Calculated properties

Calculations on the Ca-doped Ga17In19N36 layer with a thickness of 10 nm with HSE06 multiphonon and radiative capture coefficients in Shockley-Read-Hall statistics yield a base-10 logarithm of the SRH lifetime τ_SRH of -7.18 s.
In experiments on unstrained AlHO2 (Pmn21), the longitudinal speed of sound is 10.04 km/s (single crystal, 295 K, Brillouin scattering) and the transverse speed of sound is 6.41 km/s (single crystal, 295 K, Brillouin scattering). Calculations on δ-AlHO2 (space group Pmn21) ((001) biaxial strain, ε = -1.5%) with DFT-PBEsol yield a polycrystalline P-wave velocity of 10.65 km s⁻¹, a transverse wave speed c_T in a polycrystalline solid of 6.654 km s⁻¹ and an elastic Debye temperature θ_D of 1152 K.
Calculations on cubic Ti2TcRh intermetallic (space group Fm-3m) with DFT-PBEsol yield a volume of 14.3 Å3/atom.
Calculations on ThCN (space group C2/m) with hybrid DFT (HSE06) yield a volume of 16.8 Å3/atom.
With DFT-PBEsol, we obtain for tetragonal ordered Mg0.5Hg0.5S (space group P-4m2) (uniaxial strain ∥ [001]: -1%) a hole effective mass (harmonic mean over directions) of 0.337 m_0, a G_VRH of 16.37 GPa, a modulus of elasticity (Hill average) of 44.93 GPa, an elastic modulus C11 of 90.41 GPa and an elastic modulus C12 of 39.70 GPa.
With hybrid DFT (HSE06), we obtain for tetragonal ILuO4Y2 (space group P4/mmm) a computed band-gap energy of 2.87 eV.
Calculations on a freestanding sheet of trigonal SSeTi (space group P3m1) (4L) with PBE+D3(BJ) yield a cleaving energy of 0.56 J/m^2.
With DFT (r2SCAN), we obtain for rhombohedral caesium hexafluoroaluminate (space group R-3c) a density of 4.16 g/cm^3 and a cohesive energy of the solid of 4.48 eV/atom.